Calculated properties

r2SCAN+rVV10 predicts that C16H11N4O3Re [P-1] has a calculated bandgap of 1.95 eV.
DFT-r2SCAN gives SrAu2InAl [No. 119] a calculated bandgap of 0.00 eV.
r2SCAN+rVV10 gives a two-dimensional (2D) nanosheet of ordered MoSe0.5Te1.5 [No. 12] (2 ML) a calculated bandgap of 1.14 eV.
DFT-r2SCAN gives hexagonal lanthanum oxysulfide a calculated bandgap of 3.38 eV.
rev-vdW-DF2 gives SnSi2CGe2 [No. 44] a calculated bandgap of 0.00 eV.
DFT (LDA) gives FePt6Zn [No. 123] a calculated bandgap of 0.00 eV.
DFT-HSE06 predicts that Cs3Pb2F9 [No. 164] has a calculated bandgap of 0.00 eV.
DFT-HSE06 gives Li2V3SbO8 [R-3m] a calculated bandgap of 3.00 eV.
r2SCAN+U predicts that NaCoMnCl6 [No. 15] has a calculated bandgap of 0.71 eV.
DFT-PBEsol predicts that MoReSi [No. 189] has a calculated bandgap of 0.00 eV.
DFT-HSE06 predicts that CuBSSe [Cc] (at 12 GPa) has a calculated bandgap of 2.09 eV.
r2SCAN+rVV10 predicts that YSbTe [Pnma] has a calculated bandgap of 0.31 eV.
r2SCANh gives calcium chloride [No. 225] a calculated bandgap of 6.15 eV. When CaCl2 (Pnnm) is measured, the band gap is 10.5 eV (single crystal, XPS and quantum yield).
HISS gives YIr2P2(100) [No. 129] (4.1 Å slab) a calculated bandgap of 0.00 eV.
evGW0@PBEsol predicts that lithium orthoniobate [No. 139] (pressure: 1.5 GPa) has a calculated bandgap of 3.20 eV.
DFT-HSE06 predicts that B20 RuGe (-1% [110] uniaxial strain) has a calculated bandgap of 0.59 eV. Measurements on unstrained RuGe (B20 cubic, P213) find a band gap of 0.15 eV (ceramic, electrical resistivity).